Calculated properties

| compound | space group | system | method | result | experiment |
|---|---|---|---|---|---|
| D019 Fe3Ga | - | uniaxial [0001] strain of -1% | PBEsol+DMFT | electronic specific-heat coefficient γ 82.20 mJ/(mol K²) | - |
| Nb2VB6 | P6/mmm, #191 | - | r2SCAN | energy above hull (E_hull) 14 meV/atom; atomization energy per atom 6.83 eV atom⁻¹; DOS at E_F 0.35 per eV per atom; Sommerfeld parameter γ from the bare DOS at E_F 7.47 mJ/(mol K²); density 6.36 g cm⁻³ | - |
| Ni7GaP2 | I4/mmm | - | r2SCAN | energy above hull (E_hull) 8 meV/atom; atomization energy per atom 4.68 eV atom⁻¹; DOS at E_F 0.49 per eV per atom; Sommerfeld parameter γ from the bare DOS at E_F 11.6 mJ/(mol K²); density 7.90 g cm⁻³ | - |
| Hf3PdAl3Ge2 | P-62m | - | r2SCAN | energy above hull (E_hull) 95 meV/atom; atomization energy per atom 5.24 eV atom⁻¹; DOS at E_F 0.48 per eV per atom; Sommerfeld parameter γ from the bare DOS at E_F 10.17 mJ/(mol K²); density 9.38 g cm⁻³; DFT+SOC formation energy -0.611 eV atom⁻¹ | - |
| SrAg6Sb2 | P4/mmm | - | r2SCAN | energy above hull (E_hull) 57 meV/atom; atomization energy per atom 2.91 eV atom⁻¹; DOS at E_F 0.30 per eV per atom; Sommerfeld parameter γ from the bare DOS at E_F 6.39 mJ/(mol K²); density 7.99 g cm⁻³; DFT+SOC formation energy -0.236 eV atom⁻¹ | - |
| Ba2HfNbO6 | Fm-3m, #225 | under biaxial strain of +1% in the (111) plane | PBEsol+DMFT | electronic specific-heat coefficient γ 11.48 mJ/(mol K²) | - |
| Rb2CeO3 | C2/m, #12 | - | r2SCAN | constant-volume heat capacity at 50 K 43.8 J/(mol K); constant-volume heat capacity at 100 K 82.2 J/(mol K); constant-volume heat capacity at 200 K 120.6 J/(mol K); constant-volume heat capacity at 298 K 134.4 J/(mol K); constant-volume heat capacity at 600 K 145.2 J/(mol K); constant-volume heat capacity at 1000 K 148.2 J/(mol K) | - |
| TiVSn2S8 | P2/m, #10 | 2D sheet, 1-layer | PBEsol+DMFT | electronic specific-heat coefficient γ 39.32 mJ/(mol K²) | - |
| TiPd2Zn | Fm-3m, #225 | - | r2SCAN | energy above hull (E_hull) 35 meV/atom; atomization energy per atom 4.19 eV atom⁻¹; DOS at E_F 0.66 per eV per atom; Sommerfeld parameter γ from the bare DOS at E_F 6.24 mJ/(mol K²); density 9.20 g cm⁻³ | - |
| MnPt3O8 | R-3m, #166 | - | r2SCAN+rVV10 | vibrational entropy S_vib at T = 50 K 14 J/(mol K); vibrational entropy S_vib at T = 100 K 46 J/(mol K); vibrational entropy S_vib at T = 200 K 116 J/(mol K); vibrational entropy S_vib at T = 298 K 188 J/(mol K); vibrational entropy S_vib at T = 600 K 359 J/(mol K); vibrational entropy S_vib at T = 1000 K 503 J/(mol K) | - |
| Sc4RuGa3 | P4/mmm, #123 | - | r2SCAN | energy above hull (E_hull) 11 meV/atom; atomization energy per atom 4.55 eV atom⁻¹; DOS at E_F 0.35 per eV per atom; Sommerfeld parameter γ from the bare DOS at E_F 6.64 mJ/(mol K²); density 5.62 g cm⁻³ | - |
| ScMo6S8 | R-3 | - | r2SCAN | energy above hull (E_hull) 29 meV/atom; atomization energy per atom 5.08 eV atom⁻¹; DOS at E_F 0.32 per eV per atom; Sommerfeld parameter γ from the bare DOS at E_F 11.4 mJ/(mol K²); density 5.47 g cm⁻³ | - |
| Cs2CoF6 | Fm-3m | - | r2SCAN+U | vibrational entropy S_vib at T = 50 K 50.4 J/(mol K); vibrational entropy S_vib at T = 100 K 113.4 J/(mol K); vibrational entropy S_vib at T = 200 K 208.8 J/(mol K); vibrational entropy S_vib at T = 298 K 279.9 J/(mol K); vibrational entropy S_vib at T = 600 K 422.1 J/(mol K); vibrational entropy S_vib at T = 1000 K 533.7 J/(mol K) | - |
| Ba8Au3In2 | Cmmm, #65 | - | r2SCAN | energy above hull (E_hull) 61 meV/atom; atomization energy per atom 2.93 eV atom⁻¹; DOS at E_F 0.98 per eV per atom; Sommerfeld parameter γ from the bare DOS at E_F 30.2 mJ/(mol K²); density 5.76 g cm⁻³; DFT+SOC formation energy -0.520 eV atom⁻¹ | - |
| La2RhCu3Ge4 | P-4m2, #115 | - | r2SCAN | energy above hull (E_hull) 66 meV/atom; atomization energy per atom 4.68 eV atom⁻¹; DOS at E_F 0.54 per eV per atom; Sommerfeld parameter γ from the bare DOS at E_F 12.8 mJ/(mol K²); density 7.84 g cm⁻³ | - |
| Ni6CuSb | P-6m2 | - | r2SCAN | energy above hull (E_hull) 64 meV/atom; atomization energy per atom 4.29 eV atom⁻¹; DOS at E_F 0.80 per eV per atom; Sommerfeld parameter γ from the bare DOS at E_F 15.04 mJ/(mol K²); density 9.55 g cm⁻³; DFT+SOC formation energy 0.002 eV atom⁻¹ | - |
| CuGaRhO4 | P4_122, #91 | - | r2SCAN | energy above hull (E_hull) 31 meV/atom; atomization energy per atom 4.62 eV atom⁻¹; DOS at E_F 0.10 per eV per atom; Sommerfeld parameter γ from the bare DOS at E_F 1.61 mJ/(mol K²); density 6.75 g cm⁻³ | - |
| MgZnCoF6 | P-31c, #163 | - | r2SCAN+U | vibrational entropy S_vib at T = 50 K 9.9 J/(mol K); vibrational entropy S_vib at T = 100 K 44.1 J/(mol K); vibrational entropy S_vib at T = 200 K 127.8 J/(mol K); vibrational entropy S_vib at T = 298 K 198.0 J/(mol K); vibrational entropy S_vib at T = 600 K 341.1 J/(mol K); vibrational entropy S_vib at T = 1000 K 452.7 J/(mol K) | - |
| AcCoPH | P4/nmm, #129 | - | r2SCAN | energy above hull (E_hull) 41 meV/atom; atomization energy per atom 4.40 eV atom⁻¹; DOS at E_F 0.44 per eV per atom; Sommerfeld parameter γ from the bare DOS at E_F 4.12 mJ/(mol K²); density 7.95 g cm⁻³; DFT+SOC formation energy -0.909 eV atom⁻¹ | - |
| HfFe2Si2 | Pbcm, #57 | - | r2SCAN | energy above hull (E_hull) 0.0 meV/atom; atomization energy per atom 5.54 eV atom⁻¹; DOS at E_F 0.49 per eV per atom; Sommerfeld parameter γ from the bare DOS at E_F 5.70 mJ/(mol K²); density 8.75 g cm⁻³; DFT+SOC formation energy -0.536 eV atom⁻¹ | - |
| Pd4Pt4Al | I4/mmm, #139 | - | r2SCAN | energy above hull (E_hull) 4 meV/atom; atomization energy per atom 5.09 eV atom⁻¹; DOS at E_F 1.01 per eV per atom; Sommerfeld parameter γ from the bare DOS at E_F 21.33 mJ/(mol K²); density 15.36 g cm⁻³; DFT+SOC formation energy -0.337 eV atom⁻¹ | - |
| MnRh3Ga4 | P4/mmm, #123 | - | r2SCAN | energy above hull (E_hull) 41 meV/atom; atomization energy per atom 4.44 eV atom⁻¹; DOS at E_F 0.27 per eV per atom; Sommerfeld parameter γ from the bare DOS at E_F 5.04 mJ/(mol K²); density 9.76 g cm⁻³ | - |
| delta′-NbN | - | - | PBEsol+DMFT | electronic specific-heat coefficient γ 1.050 mJ/(mol K²) | NbN (phase not stated): Sommerfeld coefficient 2.6 mJ/(mol K²) (low-temperature specific heat) |
| Mn3Ru | Cmcm, #63 | - | r2SCAN | energy above hull (E_hull) 19 meV/atom; atomization energy per atom 4.13 eV atom⁻¹; DOS at E_F 0.62 per eV per atom; Sommerfeld parameter γ from the bare DOS at E_F 5.80 mJ/(mol K²); density 7.96 g cm⁻³ | - |
| MoAgZn2 | P4/mmm, #123 | - | PBEsol+DMFT | electronic specific-heat coefficient γ 3.184 mJ/(mol K²) | - |
| Ca2Ni4ZnSn3 | P-4m2, #115 | - | r2SCAN | energy above hull (E_hull) 56 meV/atom; atomization energy per atom 3.76 eV atom⁻¹; DOS at E_F 0.59 per eV per atom; Sommerfeld parameter γ from the bare DOS at E_F 13.9 mJ/(mol K²); density 6.47 g cm⁻³; DFT+SOC formation energy -0.359 eV atom⁻¹ | - |
| Zr4GaSi | P4/mcc, #124 | - | r2SCAN | energy above hull (E_hull) 1 meV/atom; atomization energy per atom 5.72 eV atom⁻¹; DOS at E_F 0.77 per eV per atom; Sommerfeld parameter γ from the bare DOS at E_F 10.86 mJ/(mol K²); density 6.44 g cm⁻³ | - |
| Ti2SbS6 | C2/m | - | r2SCAN+rVV10 | energy above hull (E_hull) 46 meV/atom; atomization energy per atom 4.51 eV atom⁻¹; DOS at E_F 0.23 per eV per atom; Sommerfeld parameter γ from the bare DOS at E_F 4.86 mJ/(mol K²); density 3.57 g cm⁻³; DFT+SOC formation energy -1.055 eV atom⁻¹ | - |
| KRuO3 | P2_1/m, #11 | - | PBEsol+DMFT | electronic specific-heat coefficient γ 15.330 mJ/(mol K²) | - |
| RuAl2 | I4/mmm | - | PBEsol | lowest optical phonon frequency at Γ (imaginary shown as negative) 252.2 cm⁻¹; mean coefficient of linear thermal expansion at T = 300 K 8.094 ppm/K; linear thermal expansion coefficient perpendicular to the c axis at 300 K 6.489 ppm/K; c-axis coefficient of thermal expansion (CTE) at 300 K 11.30 ppm/K; Gruneisen gamma at 300 K 1.668; isobaric heat capacity at 300 K 65.22 J/(mol K) | RuAl2 (orthorhombic TiSi2 type, Fddd): heat capacity 62.01 J/(mol K) (ceramic, 300 K, laser flash) |
| Co2Pt2Cu | Imm2, #44 | - | PBEsol+DMFT | electronic specific-heat coefficient γ 82.60 mJ/(mol K²) | - |
| Ta4C3 | C2/m, #12 | - | r2SCAN | energy above hull (E_hull) 94 meV/atom; atomization energy per atom 8.43 eV atom⁻¹; DOS at E_F 0.33 per eV per atom; Sommerfeld parameter γ from the bare DOS at E_F 5.39 mJ/(mol K²); density 14.64 g cm⁻³; DFT+SOC formation energy -0.624 eV atom⁻¹ | - |